DFT results

Within r2SCAN+U, copper(II) fluoride (CuF2) (Pnma, no. 62) is found to have an average Bader volume per Cu atom of 9.0 Å3 and an average Bader volume per F atom of 13.1 Å3. Within r2SCAN meta-GGA, Ni2CuAuZn4 (R-3m, no. 166) is found to have a main component V_zz of the EFG tensor at Ni of -0.18 ×10²¹ V/m², a nickel electric field gradient (EFG) asymmetry parameter of 0.00, a magnitude of C_Q(Ni) of 0.711 MHz, a highest zero-field quadrupole resonance frequency of the Ni nuclei of 0.355 MHz and a main component V_zz of the EFG tensor at Cu of 0.02 ×10²¹ V/m². Within r2SCAN+rVV10, W(111) [Im-3m] covered by Pt3Te4(0001) [R-3m], coincidence cell 4 is found to have an ideal work of separation of 2.18 J/m², a shortest interatomic distance across the interface of 2.60 Å and a contact potential difference Φ(film) − Φ(substrate) of 0.490 eV. Within r2SCAN+U, In2USnBr8 (P-1, no. 2) is found to have a formation energy relative to the convex hull of 65 meV per atom and a crystal density of 4.40 g/cc. Li2Te(111) [Fm-3m] deposited on Na2Se(111) [Fm-3m] was studied in r2SCAN+rVV10 with HSE06 band edges, where its valence-band edge of the film above that of the substrate equals 0.261 eV and its conduction-band edge of the film above that of the substrate equals 0.234 eV. Hole carriers in NiAs-type magnesium telluride (P6_3/mmc, no. 194) was studied in HSE06 + SOC, where its thermoelectric power (TEP) at 600 K with doping of 1e+18 per cubic centimetre equals 578 uV/K, its thermoelectric power (TEP) at 600 K with doping of 1e+19 per cubic centimetre equals 382 uV/K, its thermoelectric power (TEP) at 600 K with doping of 1e+20 per cubic centimetre equals 201 uV/K and its thermoelectric power (TEP) at 600 K with doping of 1e+21 per cubic centimetre equals 75 uV/K. A selenium dopant on an arsenic site in InAsS3 (Cmc2_1, no. 36) was studied in r2SCAN+rVV10 with HSE06 band edges (remark: further charges may be stable), where its (+/-) CTL above the VBM equals 0.66 eV and its (+/-) CTL below the CBM equals 0.83 eV. La5As4S (Fmmm) was studied in rev-vdW-DF2, where its DOS near E_F (about ±0.4 eV) equals 0.228 states/eV per atom. TaFeB2 (Pnma, no. 62) was studied in r2SCAN meta-GGA, where its magnetization M equals 0.00 μB per atom. Li2Nb2SeS3 (P3m1) (at 600 K) was studied in r2SCAN meta-GGA, where its lattice thermal conductivity κ_L in the a direction equals 6.3 W/mK, its κ_L,b equals 6.3 W/mK and its lattice thermal conductivity along the c axis equals 0.72 W/mK. Within r2SCAN+rVV10, BiHfTe (R-3m, no. 166) is found to have a Bi 6s projected DOS at the Fermi level (states/eV per Bi atom) of 0.023, a Bi 6p projected DOS at the Fermi level (states/eV per Bi atom) of 0.40, a Hf 5d projected DOS at the Fermi level (states/eV per Hf atom) of 0.72, a Te 5s projected DOS at the Fermi level (states/eV per Te atom) of 0.011 and a Te 5p projected DOS at the Fermi level (states/eV per Te atom) of 0.12. Within r2SCAN with HSE06 band edges, platinum on the sodium site in Na2PtH6 (Fm-3m, no. 225) (assuming phase equilibrium with the bulk decomposition products) is found to have an E_f(q = -3, E_F = E_VBM) of 15.87 eV. Within r2SCAN meta-GGA, a random alloy of La0.125Y0.875ScO3 (Pnma) is found to have a ΔH_f of -3.84 eV per atom. Within vdW-DF-C09, Ta3Ir5 (Cmmm, no. 65) is found to have a DOS near E_F (about ±0.4 eV) of 0.682 states/eV per atom. Within r2SCAN+rVV10 with HSE06 band edges, a barium vacancy in ordered BaSe0.5S0.5 (R-3m, no. 166) (at the allowed chemical potentials that minimize its formation energy) (remark: further charges may be stable) is found to have an E_f(q = +4, E_F = E_VBM) of 1.36 eV, an E_f(q = +3, E_F = E_VBM) of 1.45 eV, an E_f(q = +2, E_F = E_VBM) of 1.44 eV, an E_f(q = +1, E_F = E_VBM) of 2.33 eV, an E_f(q = 0, E_F = E_VBM) of 3.09 eV and an E_f(q = -1, E_F = E_VBM) of 3.41 eV. Within HSE06+D3, LiCd2AlTe4 (I-42m, no. 121) is found to have a calculated smallest valence-to-conduction band separation at the same k-point of 2.63 eV, a calculated band gap with SOC of 2.33 eV, a crystal density of 5.21 g/cc and an energy above the convex hull of competing phases of 2 meV per atom. The (10-1) face of Y6P5 (C2/m, no. 12) was studied in r2SCAN meta-GGA, where its surface energy equals 0.84 J/m². A 2D sheet of SrH2S2 (bilayer, parallel stacking, H over Sr) was studied in DFT-LDA, where its conduction band minimum below the vacuum level equals 1.86 eV. Within DFT (PBEsol), barium stannate (BaSnO3) (R-3m, no. 166) is found to have a ΔH_f of -2.19 eV per atom. Within r2SCAN meta-GGA, Ni6InP (R-3m, no. 166) is found to have a ΔH_f of -0.17 eV per atom. BaS(100) [Fm-3m] covered by Bi(01-15) [R-3m] was studied in r2SCAN+rVV10 (remark: this method failed a lab check: work of separation), where its ideal work of separation equals 0.326 J/m². BaSrO2 (R-3m) was studied in diffusion Monte Carlo on cohesion (with LDA's fixed nodes, against r2SCAN), where its ΔE_coh (DMC − DFT) equals -0.06 eV per atom. a-GaGeAsTe (atomic ratio Ga:Ge:As:Te = 30:14:6:50) was studied in r2SCAN+rVV10 (remark: a learned potential made the glass), where its constant-volume specific heat (harmonic approximation, 500 K) equals 0.248 J/g·K and its constant-volume specific heat (harmonic approximation, 600 K) equals 0.249 J/g·K. HgC12N6H8Cl2 (P-1) was studied in r2SCAN+rVV10, where its ΔH_f equals 0.05 eV per atom. Within HSE06 hybrid DFT, Ga2TeSe2 (Cc, no. 9) is found to have a calculated electronic band gap of 2.12 eV. Within r2SCAN with HSE06 band edges, Mn on Sr's site in Sr3P6O6N8 (P-3) (site 2d at 1/3 2/3 0.12) (remark: further charges may be stable) is found to have a ZPL for capture of a valence-band hole (initial charge state -2) of 4.50 eV, a relaxation energy E_rel (hole capture, initial charge -2) of 2.02 eV, an average vibrational quantum for hole capture by a center of charge -2 of 55 meV, a classical energy barrier for hole capture by multiphonon emission at charge -2 of 0.76 eV, a PL band maximum ħω_max for radiative capture of a VBM hole in charge state -2 of 2.48 eV and an emission FWHM at 300 K for hole capture in charge state -2 of 0.88 eV. Within r2SCAN shifted to the HSE06 gap, Rb4PbMg3F12 (Im-3m) is found to have a long-wavelength index of refraction of 1.51, a high-frequency dielectric constant ε_∞ of 2.28, an index of refraction at 589 nm of 1.52, an Abbe's number of 66, an E_onset (direct absorption, α = 1/μm) of 7.06 eV and a calculated onset energy in excess of the band gap E_g of 0.02 eV. Within DFT (PBEsol), orthorhombic tungsten trioxide (Pbcn, no. 60) (uniaxially strained by -0.5% along [100]) (remark: doubtful: the cells may differ in a second way, such as a distortion that only some of them made, so their differences needn't come from the stated change) is found to have a lowest optical phonon frequency at Γ (imaginary shown as negative) of 24.35 cm-1. Within r2SCAN meta-GGA, Tl2PaOs3O12 (R-3m) is found to have a DOS at E_F with SOC of 0.41 per eV per atom. Within r2SCAN meta-GGA, Rb4PaF10 (C2/m, no. 12) is found to have a cell volume per atom of 20.0 Å^3/atom. Within PBEsol+DMFT, CoAu5 (P4/mmm) (-0.75% biaxial strain in the (001) plane) is found to have a highest long-lived on-site d-electron moment in the paramagnetic (PM) phase of 1.740 μB and a largest unscreened (instantaneous) d-shell local moment of 1.910 μB. Within r2SCAN meta-GGA, CsCl-type ZrRu is found to have a ΔH_f of -0.72 eV per atom. Experimentally, it has a formation enthalpy of -137 kJ/mol (calorimetry).